compound & symmetry & system & theory & remark & result & measured \\
\hline
MnNb₆Sn & Pm3̄, #200 & - & r²SCAN & - & enthalpy of formation -0.11 eV per atom & - \\
AsGe₂Hg₂P₃ & C2, #5 & O_P defect, site 4c at 0.25 0.24 0.28, in the growth that favours it most & r²SCAN with HSE06 band edges & - & formation energy at the VBM for charge state +1 1.39 eV; formation energy at the VBM for charge state 0 1.88 eV; formation energy at the VBM for charge state -1 3.12 eV & - \\
CoIrO₆Sr & P312, #149 & - & r²SCAN+U & - & unscreened plasma frequency 0.38 eV; Fermi velocity v_F (rms) 0.66 ×10⁵ m/s; product of electrical resistivity ρ and carrier mean free path λ 246 ×10⁻¹⁶ Ω m²; minimum plasma frequency 0.21 eV; ħω_p (max) 0.44 eV; resistivity scaling figure of merit ρλ for the best axis 188 ×10⁻¹⁶ Ω m² & - \\
(311)-oriented CaF₂ surface & Fm3̄m, #225 & 16.3 Å film & HISS & - & computed energy gap 8.58 eV & bulk CaF2 (fluorite, Fm-3m): band gap = 12.0 eV \\
K2Tc3S6 & C2/c & - & r²SCAN & - & mean atomic volume 21.8 Å^3/atom & - \\
CuPt-type In₀.₅Ga₀.₅P & - & - & r²SCAN & - & n_o 3.113; refractive index for light polarized along the c axis 3.122 & - \\
Na₂O₄PRb & I4̄2m, #121 & - & r²SCAN & - & mean atomic volume 14.5 Å^3/atom & - \\
GeNi₄TiZn₂ & P4/mmm, #123 & P4/mmm order with 67% unlike pairs & PBEsol & - & mean atomic volume 12.0 Å^3/atom & - \\
MnPPd₅ & P4/mmm, #123 & on the lattice of MnNi5P & HSE12 & - & magnetic moment 0.64 μ_B/atom & unstrained MnPPd5 (anti-CeCoIn5-type tetragonal, P4/mmm): saturation moment per atom = 0.5714 μB (powder, 2 K, isothermal magnetization) \\
Hf₂S & P6₃/mmc, #194 & Sb_Hf defect, 1 in 16 & optPBE-vdW & - & average DOS within approximately ±0.4 eV of the Fermi level 0.494 states/eV per atom & - \\
RuAl(100) [Pm3̄m] deposited on GaP(110) [F4̄3m] & - & - & r²SCAN+rVV10 & this method failed a lab check: work of separation & W_sep 4.29 J/m^2 & - \\
Cs₆F₁₆Ni₅ & Cmce, #64 & - & r²SCAN+U & - & Cs 5p orbital occupancy per atom 6.0; cesium 5p band centre (filled states only, valence band top at zero) -5.63 eV; Ni 3d orbital occupancy per atom 8.2; nickel 3d band centre (filled states only, valence band top at zero) -1.75 eV; F 2p orbital occupancy per atom 5.8; fluorine 2p band centre (filled states only, valence band top at zero) -2.50 eV & - \\
MoN₃Y & C2/c, #15 & n-type carriers & r²SCAN with spin–orbit coupling & - & 600 K Seebeck coefficient when doped to 1e+18 carriers per cubic centimeter -748 μV/K; 600 K Seebeck coefficient when doped to 1e+19 carriers per cubic centimeter -550 μV/K; 600 K Seebeck coefficient when doped to 1e+20 carriers per cubic centimeter -354 μV/K; 600 K Seebeck coefficient when doped to 1e+21 carriers per cubic centimeter -170 μV/K & - \\
CuPS₃ & P4₂/mnm, #136 & - & HSE06 & - & computed minimum vertical gap between the valence and conduction bands 2.39 eV; computed E_g (with SOC) 2.23 eV & band gap = 2.2 eV (298 K, UV-vis diffuse reflectance) \\
Cs3Np2Br9 & R-3c & - & r²SCAN+U & - & absolute local spin moment on Np including SOC 3.60 μB & - \\
NPtSr₄ & C2/c, #15 & - & r²SCAN & - & 44 component of the elastic stiffness tensor in Voigt notation 13.3 GPa; 55 component of the elastic stiffness tensor in Voigt notation 28.3 GPa; 66 component of the elastic stiffness tensor in Voigt notation 13.6 GPa; 15 component of the elastic stiffness tensor in Voigt notation 3.6 GPa; 25 component of the elastic stiffness tensor in Voigt notation 4.1 GPa; 35 component of the elastic stiffness tensor in Voigt notation -3.4 GPa & - \\
AlCs₂NaP₂ & Ibam, #72 & - & r²SCAN+rVV10 shifted to the HSE06 gap & - & n_∞ 2.44; electronic part of the relative permittivity (ε_el) 5.96; refractive index n (λ = 589 nm) 2.68; optical birefringence (λ → ∞) 0.084; optical birefringence at 589 nm 0.147; photon energy at which the direct absorption coefficient reaches 1 μm⁻¹ 2.58 eV & - \\
Ba₂H₂O₃ & C2/m, #12 & - & r²SCAN & - & average partial charge on barium by Bader partitioning 1.56 e; average partial charge on oxygen by Bader partitioning -1.42 e; average partial charge on hydrogen by Bader partitioning 0.57 e & - \\
Cu₄NiS₇Si₂ & P1, #1 & - & r²SCAN & - & nearest-neighbour Si–S distance 2.11 Å; nearest-neighbour Ni–S distance 2.25 Å; nearest-neighbour Cu–S distance 2.26 Å & - \\
zavaritskite (BiFO) & P4/nmm, #129 & - & r²SCAN & - & strongest IR peak position 336 1/cm; infrared intensity I_IR of the strongest IR-active phonon 809 km/mol; total integrated IR intensity 1967 km/mol; frequency of the highest polar LO mode 585 1/cm & - \\
B₄CoF₃KO₆ & P2₁/c, #14 & - & HSE06 & - & max abs(m) in Co atomic spheres 2.65 μB & - \\
GeHfO₄ & I4₁/a, #88 & +2.4% biaxial strain in the (110) plane & r²SCAN & - & lowest photon energy hν with α ≥ 10 μm⁻¹ 5.186 eV; optical reflectance for 589 nm light 12.60 %; refractive index n (λ = 589 nm) 2.100; extinction coefficient κ (λ = 589 nm) 0.000; refractive index n (λ = 193 nm) 2.587; extinction coefficient κ (λ = 193 nm) 0.486 & - \\
CsF₆NaNp & P3̄1c, #163 & - & r²SCAN+U & - & mean atomic volume 22.4 Å^3/atom & - \\
AgCuPdPt & R3m, #160 & - & r²SCAN & - & EFG asymmetry parameter η at the Pd site 0.00; principal component of the electric field gradient at the copper site -2.48 ×10²¹ V/m²; EFG asymmetry parameter η at the Cu site 0.00 & - \\
CuPt₃Y₂ & P6₃/mmc, #194 & - & r²SCAN & - & density of states at the Fermi level with spin-orbit coupling 0.42 per eV per atom; SOC-corrected cohesive energy 5.60 eV per atom & - \\
(110)-oriented BNaO₅Te surface & Pna2₁, #33 & - & r²SCAN & - & surface energy σ 0.97 J/m^2 & - \\
(112̄0)-oriented Bi₂FeY₆ surface & P6̄2m, #189 & - & RPBE & - & DFT (RPBE) adsorption energy for H* -0.93 eV; ΔE_CH₃* (RPBE) 0.07 eV; RPBE adsorption energy difference ΔE_H − ΔE_CH₃ -1.00 eV & - \\
Sr2RhCuO6 & - & (100) film, about 10 Å thick, with C for the outermost O & r²SCAN & doubtful & magnetic moment 0.20 μ_B/atom & - \\
Br₆Li₂Ru & P3̄1m, #162 & - & r²SCAN+rVV10 & - & ∂E_g/∂p -82.8 meV/GPa; computed hydrostatic deformation potential of the gap (dE_g/dlnV) 1.31 eV; computed hydrostatic deformation potential of the lowest direct gap (dE/d ln V) 1.32 eV; d ln M/d ln V 0.31; bulk modulus 15.8 GPa & - \\
CePd3Ga8 & R-3m & - & r²SCAN & - & magnetic moment at the Ce site 0.95 μB & - \\
Co₃PtV₂ & Cmmm, #65 & - & r²SCAN & - & nearest-neighbour V–Co distance 2.52 Å; nearest-neighbour Co–Pt distance 2.56 Å & - \\
Al₃Co & C2/m, #12 & - & r²SCAN & - & ρλ along the worst axis 64.0 ×10⁻¹⁶ Ω m² & - \\